[r²SCAN] hexagonal NbK3O4 (P6_3mc): formation energy = -2.36 eV per atom
[r²SCAN] hexagonal ThBaTe2 (P6_3/mmc): formation energy = -1.55 eV per atom
[LDA] cubic HgPdNb6 (Pm-3): formation energy = -0.06 eV per atom
[r²SCAN] stillwellite-type SrBAsO5: formation energy = -2.40 eV per atom
[r²SCAN] monoclinic Os2NiTa (C2/m): formation energy = -0.24 eV per atom
[r²SCAN] LaMgNi4 (F-43m): formation energy = -0.24 eV per atom
[r²SCAN] triclinic CsAuI4O12 (P1): formation energy = -0.45 eV per atom
[r²SCAN] monoclinic RbLiN2O6 (C2): formation energy = -1.02 eV per atom
[PBE] monoclinic KB2H7 (C2), no spin: formation energy = -0.25 eV per atom
[r²SCAN] cubic SnAgNi2 (Fm-3m): formation energy = -0.01 eV per atom
[PBEsol] PdS (P42/mmc): formation energy = -0.40 eV per atom [observed: PdS (P42/m): formation enthalpy -0.389 eV/atom]
[r²SCAN] cubic PbPtTh (F-43m): formation energy = -1.03 eV per atom
[r²SCAN] orthorhombic PdTc2Na3As3 (Cmme): formation energy = -0.46 eV per atom
[PBE] orthorhombic ReVB3 (Cmcm): formation energy = -0.50 eV per atom
[MACE-MPA-0 (machine-learned potential)] hexagonal AgLiGe (P6_3/mmc): formation energy = -0.17 eV per atom
[PBEsol] rhombohedral MgHgS2 (R3m): formation energy = -0.79 eV per atom
[r²SCAN] rhombohedral Au3Lu5Na2O10 (R-3m): formation energy = -2.67 eV per atom
[PBE] monoclinic LaTaO6Te (C2/m), no spin: formation energy = -2.45 eV per atom
[r2SCAN+rVV10] orthorhombic In3Mg2Te5 (Immm): formation energy = -0.61 eV per atom
[PBE] MoPt2-type VPt2 (Immm): formation energy = -0.56 eV per atom [observed: formation enthalpy -111.6 kJ/mol (direct synthesis calorimetry at 1473 K)]
[PBE] monoclinic MnS3 (C2/m): formation energy = -0.26 eV per atom
[r²SCAN] cubic Fe4TaSc (F-43m): formation energy = -0.12 eV per atom
[PBE] orthorhombic AlNbTi2B4 (Pmm2): formation energy = -0.79 eV per atom
[r2SCAN+rVV10] rhombohedral SnPbSe2 (R-3m): formation energy = -0.55 eV per atom